Calculated properties

lanthanum palladium platinum germanide (La2PdPtGe4) (Amm2, orthorhombic) / r²SCAN / volume: 21 Å³ per atom
Al1.5Co0.5O3 (R-3c), random alloy / r²SCAN / volume: 8 Å³ per atom
YRh5In4 intermetallic (P4/mmm, tetragonal) / r²SCAN / volume: 17 Å³ per atom
cadmium arsenide (CdAs2) (I4_122, tetragonal) / r2SCAN+rVV10 / volume: 25 Å³ per atom
Mg2ZnO3 (P4/nmm), -1.5% uniaxial strain along [100] / PET-OMat-S (machine-learned potential) / volume: 10 Å³ per atom
La8Pd2Se2S3O (C2/m), at 1.5 GPa / r²SCAN / volume: 25 Å³ per atom
Cd(CH4N2S)2(SCN)2·2H2O (P-1, triclinic) / r2SCAN+rVV10 / volume: 12 Å³ per atom [expt.: volume 12.27 Å³/atom (293 K, diffraction)]
RbAgInF6 (C2) / r²SCAN / volume: 19 Å³ per atom